MgPtIn, (110) slab, about 11 Å thick, with lead in place of the outermost indium
functional: HISS+SOC
computed band gap: 0.00 eV

monoclinic Ca3Pd7Si4(001) in C2/m, monoclinic, top layer Si, then PdSi
functional: r2SCAN
work function: 4.29 eV

monoclinic Bi2ZnO4 in C2/m, monoclinic
functional: r²SCAN+rVV10
nearest neighbours (Zn–O): 1.99 Å
nearest neighbours (Bi–O): 2.14 Å

beta-Ga2O3
functional: PBE+D3
lattice constant a: 12.353 Å
lattice constant b: 3.067 Å
lattice constant c: 5.848 Å
cell angle β: 103.69 degrees
experiment: a = 12.214, b = 3.037, c = 5.798 Å (beta (monoclinic), on the paper's own axes)